Simulation summary

formula	space group	case	observed	theory	calculated band gap E<sub>g</sub> [eV]
SrMgCu2	R3m	-	-	HSEsol	0.0
ordered HgIn<sub>0.5</sub>Al<sub>0.5</sub>Cl<sub>2</sub>	Cm	-	-	hybrid DFT (HSE06)	1.2
Ga<sub>3</sub>Ag<sub>4</sub>Mg<sub>4</sub>	C2/m	-	-	DFT (r2SCAN)	0.0
ZrTaSnSe6	Cm	-	-	hybrid DFT (HSE06)	0.0
ordered CuInSe<sub>1.5</sub>S<sub>0.5</sub>	C2	-	CuInSe1.5S0.5 (alloy, I-42d): band gap 1.1 eV (film, 295 K, optical transmission)	hybrid DFT (HSE06)	0.9
ordered Cs<sub>0.5</sub>Rb<sub>1.5</sub>PBr<sub>5</sub>	Pmm2	at 1.5 GPa	-	optB88-vdW	2.2
sodium metagallate	R-3m	-	-	DD-r²SCANH with spin-orbit coupling	6.8
C<sub>5</sub>H<sub>9</sub>NO<sub>2</sub>	P2<sub>1</sub>2<sub>1</sub>2<sub>1</sub>	-	-	r²SCAN+rVV10	5.5
Zr<sub>3</sub>Pb<sub>2</sub>SrF<sub>18</sub>	Immm	-	-	hybrid DFT (HSE06)	7.1
ZnNa<sub>2</sub>Si<sub>2</sub>O<sub>6</sub>	Fdd2	-	-	hybrid DFT (HSE06)	5.9
Al<sub>2</sub>NP	R3m	-	-	r²SCAN+D3(BJ)	0.0
Co<sub>4</sub>CdO<sub>8</sub>	C2/m	-	-	r²SCAN+U	1.4
ordered RuSi<sub>0.5</sub>Ge<sub>1.5</sub>	P3m1	-	-	hybrid DFT (HSE06)	0.0
FeMnGe	Pmmn	biaxially strained by +0.8% in the (001) plane	-	optB88-vdW	0.0
C<sub>12</sub>H<sub>16</sub>MoO<sub>7</sub>P	P-1	-	-	hybrid DFT (HSE06)	3.2
NiMgBr<sub>4</sub>	R-3m	-	-	hybrid DFT (HSE06)	3.5